Calculated properties

Compound & Symmetry & System & Method & Result & measured \\
\hline
orthorhombic In2GaAl2As5(010) & No. 44 & 4.1 Å thin film & HISS+SOC & valence band maximum below the vacuum level 5.92 eV & - \\
alpha-Al2O3 & - & - & HSE06 & theoretical electronic band gap 8.10 eV & band gap = 8.8 eV (α (sapphire)) \\
monoclinic Sr2Zr3O8 & No. 12 & zirconium self-interstitial & DD-RSH-CAM & E(+4/+3) - E_VBM 4.94 eV; E_CBM - E(+4/+3) 2.26 eV; E(+1/0) - E_VBM 6.11 eV; E_CBM - E(+1/0) 1.09 eV; E(0/−1) - E_VBM 6.48 eV; E_CBM - E(0/−1) 0.72 eV & - \\
monoclinic Na3Ce2ScSe6 & No. 12 & - & r²SCAN+rVV10 & me* 0.92 m_e & - \\
monoclinic GaSiSe3 & No. 12 & - & r²SCAN+rVV10 & ΔE_hull 74 meV/atom; cohesive energy per atom 3.69 eV/atom; theoretical density 4.55 g/cc & - \\
C10H18Cl3EuN2O5 & P-1 & - & r²SCAN+rVV10 & Eu 4f orbital occupancy per atom 6.2; occupied Eu 4f band center relative to the valence band maximum -1.23 eV; C 2p orbital occupancy per atom 2.8; occupied C 2p band center relative to the valence band maximum -4.61 eV; O 2p orbital occupancy per atom 5.0; occupied O 2p band center relative to the valence band maximum -4.28 eV & - \\
tetragonal KNaGdNbO5(001) & No. 129 & outermost layer half a layer of K, subsurface O, from the bulk band edges & HSE06 & surface electron affinity (EA) -0.04 eV & - \\
antiperovskite Sc3InN & - & at a pressure of 3 GPa & HSEsol & theoretical electronic band gap 0.00 eV & - \\
cubic Laves phase ScCo2 & - & - & r2SCAN & Sc 3d orbital occupancy per atom 2.0; Sc 3d-band center vs. EF (occupied states) -2.24 eV; Co 3d orbital occupancy per atom 7.8; Co 3d-band center vs. EF (occupied states) -2.46 eV & - \\
MgMoO4 & F-43m & - & DD-r²SCANH with spin-orbit coupling & theoretical electronic band gap 9.20 eV & MgMoO4 (C2/m): band gap = 4.97 eV (single crystal, optical absorption edge) \\
monoclinic Sc5Te6 & No. 12 & - & r²SCAN+rVV10 & real part of the dielectric constant at a wavelength of 633 nm 6.3; optical dielectric constant (imaginary part, 633 nm) 4.5 & - \\
ZrTa2B4 & Immm & - & r2SCAN & mean ε2 over 800–2500 nm (interband only, no Drude term) 36 & - \\
Sr3Lu2O5Br2 & I4/mmm & - & r2SCAN & formation energy per atom -3.18 eV/atom & - \\
orthorhombic YMg4Ir & No. 51 & - & r2SCAN & real part of the dielectric constant at a wavelength of 633 nm -9.5; optical dielectric constant (imaginary part, 633 nm) 13 & - \\
cubic SrYRh4 & No. 216 & - & r2SCAN & plasma frequency ωp 4.49 eV; √⟨v_F²⟩ 4.62 ×10⁵ m/s; ρ0λ product 12.0 ×10⁻¹⁶ Ω m² & - \\
B2 RuAl & No. 221 & substitutional beryllium impurity at the aluminum site, 3.7% Be substitution & HSE06 & electronic density of states near the Fermi level (within about 0.4 eV) 0.650 states/eV per atom & - \\
monoclinic C12H2AgCl2N4 & No. 13 & - & r²SCAN+rVV10 & bulk modulus K 27 GPa & - \\
monoclinic KAgYBr6 & No. 5 & - & r²SCAN+rVV10 & ΔE_hull 53 meV/atom; cohesive energy per atom 3.39 eV/atom; theoretical density 3.90 g/cc & - \\
tetragonal V2CoAl & No. 139 & - & r2SCAN & single-crystal elastic constant C11 296 GPa; single-crystal elastic constant C12 117 GPa; single-crystal elastic constant C13 133 GPa; single-crystal elastic constant C33 270 GPa; single-crystal elastic constant C44 141 GPa; single-crystal elastic constant C66 88.5 GPa & - \\
trigonal Ho2O2(CN2) & No. 164 & - & r2SCAN & average second-order on-site IFC of Ho atoms 258 N/m; average second-order on-site IFC of C atoms 873 N/m; average second-order on-site IFC of O atoms 210 N/m; average second-order on-site IFC of N atoms 492 N/m & - \\
MgHgO2 & C2/c & - & r2SCAN & cv at 298 K 0.315 J g⁻¹ K⁻¹ & - \\
triclinic CsTi(SO4)2 & No. 2 & - & r²SCAN+U & magnitude of the Ti quadrupole coupling constant 49.3 MHz; highest Ti NQR frequency 10.5 MHz; Vzz(S) -2.98 ×10²¹ V/m²; η of the EFG at S 0.44; magnitude of the S quadrupole coupling constant 5.01 MHz; highest S NQR frequency 2.58 MHz & - \\
Zr3MoSi2Ge2 & Pmm2 & - & PBEsol & electronic density of states near the Fermi level (within about 0.2 eV) 0.586 states/eV per atom & - \\
Mg3HfAu4 & P4/mmm & Ag substituting for Mg (site 1 of 2), 1 in 12 & PBEsol & electronic density of states near the Fermi level (within about 0.4 eV) 0.452 states/eV per atom & - \\
tetragonal PtAl4Sn & No. 123 & with the lattice vectors of PtAl4Ge & rev-vdW-DF2 & electronic density of states near the Fermi level (within about 0.2 eV) 0.231 states/eV per atom & - \\
Ba4ZrRu3O12 & R-3m & - & r2SCAN & shear modulus of elasticity 45.2 GPa; modulus of elasticity in tension 122 GPa; Poisson's ratio σ 0.35; theoretical density 6.70 g/cc; bulk modulus −V(∂P/∂V) 131 GPa; Ranganathan–Ostoja-Starzewski anisotropy index 2.1 & - \\
tetragonal Sc6InGa & No. 123 & - & r2SCAN & resistivity × MFP, worst axis 25.2 ×10⁻¹⁶ Ω m²; spin polarisation of the current 33 % & - \\
rhombohedral BaZnCr2O8 & No. 148 & evaluated at temperature T = 300 K & r2SCAN & lattice thermal conductivity κL in the a direction 2.1 W/(m K); LTC along the b-axis 2.1 W/(m K); lattice thermal conductivity along the c axis 1.5 W/(m K) & - \\
tetragonal Ba2LaNb5O15 & No. 127 & - & HSE06 & theoretical electronic band gap 0.00 eV & - \\
trigonal CaAlAtO6 & No. 163 & - & r²SCAN + spin-orbit coupling & hole-band spin splitting 0.00 meV; linear spin-splitting coefficient for holes 0.00 eV Å; spin splitting ΔCB 0.00 meV; linear spin-splitting coefficient of the conduction band 0.00 eV Å & - \\
LaAlSi2 & P-3m1 & - & r2SCAN & free-carrier plasma frequency 3.8 eV; vF,rms 0.65 ×10⁶ m/s; total density of states at EF (spin up + spin down) 0.28 per eV per atom; dimensionless electron–phonon coupling (EPC) strength λ 0.39; λtr 0.39; λtr-weighted median phonon energy 23 meV & - \\
tetragonal SrCaO2 & No. 141 & - & PBEsol & lowest q = 0 optical phonon frequency ν_opt (minus sign if imaginary) 141.2 cm⁻¹; average ε∞ 3.869; long-wavelength refractive index n∞ averaged over polarisation directions 1.967; signed birefringence (nε − nω) 0.001 & - \\